{"formula": "Ba2MnMoO6", "sg": "No. 225", "observed": "volume = 13.62 Å³/atom (diffraction)", "xc": "MACE-MPA-0 (machine-learned potential)", "mean atomic volume [Å3/atom]": 14}
{"formula": "orthorhombic CsPbBr3", "observed": "volume = 39.66 Å³/atom (293 K, diffraction)", "xc": "r²SCAN+rVV10", "mean atomic volume [Å3/atom]": 39}
{"formula": "CaSb", "sg": "No. 194", "case": "biaxially strained by +3% in the (0001) plane", "xc": "SG4", "remark": "doubtful: the k-mesh, or the interpolation on it, may be too coarse", "mean atomic volume [Å3/atom]": 33}
{"formula": "bcc Fe", "observed": "volume = 11.76 Å³/atom (298 K, diffraction)", "xc": "DFT (LDA)", "mean atomic volume [Å3/atom]": 10}
{"formula": "Al2H6B3C3P5O20", "sg": "No. 9", "xc": "DFT-HSE06", "mean atomic volume [Å3/atom]": 11}
{"formula": "LaSc12Zr3N16", "sg": "No. 139", "xc": "DFT-r2SCAN", "mean atomic volume [Å3/atom]": 12}
{"formula": "Rb2KTl3Cl6", "sg": "No. 12", "xc": "r²SCAN+rVV10", "mean atomic volume [Å3/atom]": 33}
{"formula": "Ti2Mo3WC3", "sg": "No. 156", "xc": "HSE12s+SOC", "mean atomic volume [Å3/atom]": 12}
{"formula": "Mg8N4H3F", "sg": "No. 166", "xc": "DFT-HSE06", "mean atomic volume [Å3/atom]": 11}
{"formula": "Sn2S3Se", "sg": "No. 46", "case": "biaxially strained by -2% in the (001) plane", "xc": "PET-MAD-S 1.6 (machine-learned potential)", "mean atomic volume [Å3/atom]": 24}
{"formula": "LaBN", "sg": "No. 63", "xc": "DFT-r2SCAN", "mean atomic volume [Å3/atom]": 14}
{"formula": "LaIn0.125Sc0.875O3", "sg": "Pnma", "case": "random alloy", "xc": "DFT-r2SCAN", "mean atomic volume [Å3/atom]": 13}
{"formula": "Nb2Au", "sg": "No. 140", "xc": "DFT-r2SCAN", "mean atomic volume [Å3/atom]": 18}
{"formula": "Ti3Co2Cu2", "sg": "No. 139", "case": "at 3 GPa", "xc": "MACE-MPA-0 (machine-learned potential)", "mean atomic volume [Å3/atom]": 13}
{"formula": "Rh2Se3", "sg": "No. 60", "xc": "DFT-r2SCAN", "mean atomic volume [Å3/atom]": 18}
{"formula": "Sn7Pb", "sg": "No. 215", "xc": "DFT-PBEsol", "mean atomic volume [Å3/atom]": 36}